Computed values

| Crystal | Space group | System | Theory | Remark | Result | observed |
|---|---|---|---|---|---|---|
| crystalline PdSb | - | - | DFT-r2SCAN | - | relative volume of formation -11.3 %; formation enthalpy -84.2 kJ/mol; energy above competing phases -6.6 kJ/mol; Young's modulus (Y) 92.5 GPa; bulk modulus B 115 GPa; shear modulus 34 GPa | - |
| Pu2RuPb | P4/mmm | - | DFT-r2SCAN | - | energy above hull (E_hull) 46 meV per atom; energy of cohesion 4.23 eV atom⁻¹; D(EF) 0.98 per eV per atom; unenhanced Sommerfeld coefficient γ 9.24 mJ/(mol K²); calculated density 13.75 g/cc; spin-orbit-corrected formation energy per atom -0.361 eV atom⁻¹ | - |
| Co3RuIr12 | P4/mmm | - | DFT-r2SCAN | - | energy above hull (E_hull) 30 meV per atom; energy of cohesion 6.61 eV atom⁻¹; D(EF) 0.81 per eV per atom; unenhanced Sommerfeld coefficient γ 30.4 mJ/(mol K²); calculated density 19.63 g/cc; spin-orbit-corrected formation energy per atom 0.002 eV atom⁻¹ | - |
| mu-phase Ta7Fe6 | - | - | DFT-r2SCAN | - | energy above hull (E_hull) 0.0 meV per atom; energy of cohesion 6.53 eV atom⁻¹; D(EF) 0.72 per eV per atom; unenhanced Sommerfeld coefficient γ 22.1 mJ/(mol K²); calculated density 13.8 g/cc; spin-orbit-corrected formation energy per atom -0.096 eV atom⁻¹ | - |
| Ta5NbW6 | Immm | - | DFT-r2SCAN | - | energy above hull (E_hull) 15 meV per atom; energy of cohesion 7.92 eV atom⁻¹; D(EF) 0.75 per eV per atom; unenhanced Sommerfeld coefficient γ 21.2 mJ/(mol K²); calculated density 17.32 g/cc; spin-orbit-corrected formation energy per atom -0.084 eV atom⁻¹ | - |
| tetragonal strontium nickel tungstate (Sr2NiWO6) | - | - | r²SCAN+U | - | constant-volume heat capacity at 50 K 40 J/(mol K); constant-volume heat capacity at 100 K 97 J/(mol K); constant-volume heat capacity at 200 K 165 J/(mol K); constant-volume heat capacity at 298 K 198 J/(mol K); constant-volume heat capacity at 600 K 233 J/(mol K); constant-volume heat capacity at 1000 K 243 J/(mol K) | - |
| YGa3O6 | R3 | - | DFT-PBEsol | - | average linear CTE at room temperature 7.220 ppm/°C; average Grüneisen parameter at room temperature 1.251; heat capacity at constant pressure (300 K) 195.9 J/(mol K); entropy at 298.15 K 188.5 J/(mol K) | - |
| La5Al5Sn | P-6m2 | - | DFT-r2SCAN | - | energy above hull (E_hull) 11 meV per atom; energy of cohesion 4.30 eV atom⁻¹; D(EF) 0.74 per eV per atom; unenhanced Sommerfeld coefficient γ 19.2 mJ/(mol K²); calculated density 5.41 g/cc; spin-orbit-corrected formation energy per atom -0.581 eV atom⁻¹ | - |
| Si26Ta74 glass | - | - | DFT-r2SCAN | a learned potential made the glass | total DOS at the Fermi level 0.56 per eV per atom; Sommerfeld parameter γ without mass enhancement 1.6 ×10⁻⁴ k_B/K per atom | - |
| ScTiSnN | P-3m1 | - | DFT-r2SCAN | - | energy above hull (E_hull) 49 meV per atom; energy of cohesion 5.46 eV atom⁻¹; D(EF) 0.42 per eV per atom; unenhanced Sommerfeld coefficient γ 3.96 mJ/(mol K²); calculated density 5.98 g/cc; spin-orbit-corrected formation energy per atom -1.274 eV atom⁻¹ | - |
| MoO2 (molybdenum dioxide) | Pnma | - | harmonic phonons in HSE06 (as a correction to r²SCAN's) | - | vibrational contribution to the entropy at T = 298 K at the HSE06 level 42.3 J/(mol K); isochoric phonon heat capacity at 298 K (harmonic, HSE06 hybrid functional) 51.9 J/(mol K); first phononic band gap edge ratio ω_top/ω_bottom from HSE06 (1 when there is no gap) 1.05; HSE06 hybrid-functional frequency of the top Gamma-point mode excluding the LO shift 839 1/cm; largest imaginary phonon frequency (HSE06, given as negative, 0 if none) 0 1/cm; lowest HSE06 optical phonon frequency at Γ (negative if imaginary) 136 1/cm | MoO2 (P21/c): standard entropy = 46.3 J/(mol K) (298 K), heat capacity = 55.98 J/(mol K) (298 K); MoO2 (monoclinic, P21/c): highest zone-centre phonon = 740 cm⁻¹ (film, Raman spectroscopy) |
| Pd6NiBi | P4/mmm | - | PBEsol+DMFT | - | Sommerfeld coefficient 26.064 mJ/(mol K²) | - |
| NbCoNiAl | F-43m | (110) surface, 6.3 Å film | PBEsol+DMFT | - | Sommerfeld coefficient 8.348 mJ/(mol K²) | - |
| ZrTa3C4 | I4/mmm | element: Ta | a learned potential, harmonic, at constant volume, without any electrons' part, on a structure that the potential relaxed and DFT didn't | - | harmonic heat capacity at 298 K by a learned potential 145.6 J/(mol K) | - |
| ZrVCo | Imma | - | DFT-r2SCAN | - | energy above hull (E_hull) 53 meV per atom; energy of cohesion 5.19 eV atom⁻¹; D(EF) 0.85 per eV per atom; unenhanced Sommerfeld coefficient γ 6.03 mJ/(mol K²); calculated density 7.45 g/cc | - |
| ordered Ge0.125Si0.875 | P-43m | - | first-order quasi-harmonic phonons in HSE06 (with r²SCAN's k-mesh correction) | - | orientationally averaged CLTE at room temperature calculated with HSE06 3.0 ppm/°C; mean linear thermal expansion coefficient from 300 to 1000 K calculated with HSE06 3.9 ppm/°C; average Grüneisen parameter at room temperature (HSE06) 0.51; HSE06 thermal pressure coefficient at room temperature 0.83 MPa/K; HSE06-calculated bulk modulus in the Reuss approximation at room temperature 93.3 GPa; isobaric molar heat capacity at room temperature using the HSE06 hybrid functional 20.1 J/(mol K) | - |
| IrO(PO4) | C2/c | - | DFT-r2SCAN | - | constant-volume heat capacity at 50 K 14.7 J/(mol K); constant-volume heat capacity at 100 K 41.3 J/(mol K); constant-volume heat capacity at 200 K 85.4 J/(mol K); constant-volume heat capacity at 298 K 114.1 J/(mol K); constant-volume heat capacity at 600 K 151.9 J/(mol K); constant-volume heat capacity at 1000 K 165.9 J/(mol K) | - |
| Ca2Ni6AlSi | R-3 | - | DFT-r2SCAN | - | energy above hull (E_hull) 99 meV per atom; energy of cohesion 4.35 eV atom⁻¹; D(EF) 0.67 per eV per atom; unenhanced Sommerfeld coefficient γ 15.7 mJ/(mol K²); calculated density 5.16 g/cc | - |
| Sc6Sn2B | Fm-3m | - | DFT-r2SCAN | - | energy above hull (E_hull) 15 meV per atom; energy of cohesion 4.69 eV atom⁻¹; D(EF) 0.61 per eV per atom; unenhanced Sommerfeld coefficient γ 12.87 mJ/(mol K²); calculated density 4.47 g/cc; spin-orbit-corrected formation energy per atom -0.593 eV atom⁻¹ | - |
| GdLu7O12 | I212121 | - | DFT-r2SCAN | - | S_vib(50 K) 34 J/(mol K); S_vib(100 K) 122 J/(mol K); S_vib(200 K) 298 J/(mol K); S_vib(298 K) 444 J/(mol K); S_vib(600 K) 756 J/(mol K); S_vib(1000 K) 1000 J/(mol K) | - |
| SrGaSbO5 | C2/c | - | DFT-r2SCAN | - | S_vib(50 K) 11.2 J/(mol K); S_vib(100 K) 40.8 J/(mol K); S_vib(200 K) 104.0 J/(mol K); S_vib(298 K) 158.4 J/(mol K); S_vib(600 K) 276.8 J/(mol K); S_vib(1000 K) 373.6 J/(mol K) | - |
| MnPO4 (manganese(III) phosphate) | C2/c | - | r²SCAN+U | - | constant-volume heat capacity at 50 K 9.6 J/(mol K); constant-volume heat capacity at 100 K 34.2 J/(mol K); constant-volume heat capacity at 200 K 72.6 J/(mol K); constant-volume heat capacity at 298 K 96.0 J/(mol K); constant-volume heat capacity at 600 K 129.0 J/(mol K); constant-volume heat capacity at 1000 K 141.6 J/(mol K) | - |
| VP2S6 | R3 | - | PBEsol+DMFT | - | Sommerfeld coefficient 65.709 mJ/(mol K²) | - |
| TiTaNbAl | F-43m | - | DFT-r2SCAN | - | lowest zone-center optical phonon frequency (negative if imaginary) 142.4 1/cm; average linear CTE at room temperature 6.726 ppm/°C; average Grüneisen parameter at room temperature 1.410; heat capacity at constant pressure (300 K) 95.00 J/(mol K); entropy at 298.15 K 124.00 J/(mol K) | - |
| SmCuSb2 | P4/nmm | - | DFT-r2SCAN | 4f levels left out | energy above hull (E_hull) 0.0 meV per atom; D(EF) 0.29 per eV per atom; unenhanced Sommerfeld coefficient γ 2.76 mJ/(mol K²); calculated density 8.08 g/cc; spin-orbit-corrected formation energy per atom -0.756 eV atom⁻¹ | - |
| Y2Mn2B2C | C2/m | - | DFT-r2SCAN | - | energy above hull (E_hull) 67 meV per atom; energy of cohesion 5.35 eV atom⁻¹; D(EF) 0.44 per eV per atom; unenhanced Sommerfeld coefficient γ 7.28 mJ/(mol K²); calculated density 5.51 g/cc | - |
| YRu4Sb12 | Im-3 | - | DFT-r2SCAN | - | energy above hull (E_hull) 38 meV per atom; energy of cohesion 3.85 eV atom⁻¹; D(EF) 0.56 per eV per atom; unenhanced Sommerfeld coefficient γ 22.4 mJ/(mol K²); calculated density 8.01 g/cc; spin-orbit-corrected formation energy per atom -0.327 eV atom⁻¹ | - |
| Zr2Si (dizirconium silicide) | I4/mcm | - | DFT-r2SCAN | - | S_vib(50 K) 3.9 J/(mol K); S_vib(100 K) 20.7 J/(mol K); S_vib(200 K) 56.1 J/(mol K); S_vib(298 K) 81.9 J/(mol K); S_vib(600 K) 131.7 J/(mol K); S_vib(1000 K) 169.2 J/(mol K) | - |
| CuAuS | Cmcm | - | DFT-r2SCAN | - | constant-volume heat capacity at 50 K 31.2 J/(mol K); constant-volume heat capacity at 100 K 47.4 J/(mol K); constant-volume heat capacity at 200 K 63.0 J/(mol K); constant-volume heat capacity at 298 K 68.7 J/(mol K); constant-volume heat capacity at 600 K 73.2 J/(mol K); constant-volume heat capacity at 1000 K 74.1 J/(mol K) | - |
| BaRhCoSb2 | I-4m2 | - | PBEsol+DMFT | - | Sommerfeld coefficient 30.765 mJ/(mol K²) | - |
| Ba3MoO6 | R-3 | - | DFT-r2SCAN | - | S_vib(50 K) 31 J/(mol K); S_vib(100 K) 88 J/(mol K); S_vib(200 K) 188 J/(mol K); S_vib(298 K) 266 J/(mol K); S_vib(600 K) 423 J/(mol K); S_vib(1000 K) 547 J/(mol K) | - |
| Sc6GeSi2S3 | C2/m | - | DFT-r2SCAN | - | energy above hull (E_hull) 74 meV per atom; energy of cohesion 5.31 eV atom⁻¹; D(EF) 0.23 per eV per atom; unenhanced Sommerfeld coefficient γ 6.6 mJ/(mol K²); calculated density 3.55 g/cc | - |